Simulation summary

According to r2SCAN meta-GGA, C14 Laves phase ZrTc2 has an atomic volume of 17 Å3/atom. Measurements on it find a volume of 17.01 Å³/atom (diffraction).